Simulation summary

r2SCAN meta-GGA run on FeCo2As [Fm-3m] finished: modulus of rigidity (G) = 59.9 GPa, E = 160 GPa
DFT (PBEsol) run on Mg₂TiNiH₄ [P4/mmm] finished: magnetic moment per atom = 0.00 μB/atom
r2SCAN, from the optical spectrum run on CaMg₄Pd [Cmcm] finished: intraband plasma frequency = 5.15 eV
r2SCAN+rVV10 run on Tl₂PbSnS₄ [Cc] finished: modulus of rigidity (G) = 10 GPa, E = 28 GPa
r2SCAN+rVV10 run on BiSbO3 [Cc] finished: ΔHf = -1.40 eV/atom
r2SCAN+U run on FeSbO4 [P21212] finished: highest magnetic moment on any atom = 3.94 μB, magnetisation μ0M = 0.00 T, magnetic energy difference ΔE = E_other − EFM (lowest-energy other order) = -120 meV per magnetic atom
r2SCAN+rVV10 run on triazine-based graphitic C₃N₄ [P-6m2] finished: mass per unit volume = 2.52 g/cm³, formation energy with respect to competing phases = 329 meV/atom, cohesion energy = 5.74 eV/atom [experiment: C3N4 (cubic (c-C3N4), primitive): density 2.62 g/cm³ (X-ray density, recovered to ambient, X-ray diffraction)]
r2SCAN+D4 run on Sc₂O₃ [R-3c] finished: lowest zone-centre optical mode frequency = 212 cm⁻¹, wavenumber of the highest vibrational mode at the Brillouin zone center with TO–LO splitting = 735 cm⁻¹, smallest principal static dielectric constant = 17.85
r2SCAN meta-GGA run on LaBiIrO₆ [Pc] finished: mass per unit volume = 8.08 g/cm³, formation energy with respect to competing phases = 19 meV/atom, cohesion energy = 5.13 eV/atom
RPBE run on Ti2CGe MAX phase [P63/mmc], +1.5% uniaxial strain along [0001] finished: volume = 13.9 Å³ per atom
PET-OMAD-S (machine-learned potential) run on chalcopyrite AgInS2 [I-42d] finished: Voigt–Reuss–Hill shear modulus = 15.30 GPa, Hill-averaged Young's modulus = 42.33 GPa, elastic tensor component C11 = 73.15 GPa, elastic tensor component C12 = 55.74 GPa, elastic tensor component C13 = 54.72 GPa, elastic tensor component C33 = 69.30 GPa
r2SCAN meta-GGA run on cubic perovskite RbPaO₃ finished: mass per unit volume = 7.19 g/cm³, cohesion energy = 6.49 eV/atom
r2SCAN+rVV10 run on BeSn(PO₄)₂ [P-4] finished: ΔHf = -2.28 eV/atom
DFT (PBEsol) run on wurtzite InN [P6₃mc], (0001) in-plane biaxial strain of -1.5% finished: volume = 15.1 Å³ per atom [experiment: unstrained InN (P63mc): volume 15.39 Å³/atom (diffraction)]
r2SCAN meta-GGA run on T-GdTaO₄ finished: volume = 12.8 Å³ per atom [experiment: GdTaO4 (P2/c): volume 12.61 Å³/atom (diffraction)]
r2SCAN meta-GGA run on lonsdaleite Si, +0.5% [11-20] uniaxial strain finished: cell length a = 3.831 angstrom, c lattice constant = 6.333 angstrom, mass per unit volume = 2.311 g/cm³, mean nearest-neighbour distance = 2.351 angstrom, d_min(Si–first shell) = 2.351 angstrom, longest Si bond length in the first coordination shell = 2.370 angstrom [experiment: unstrained Si (phase not stated): density 2.33 g/cm³ (77 K); unstrained Si (δ, hP4, P63/mmc): a = 3.8, c = 6.28 Å (metastable, decompressed from β-Si)]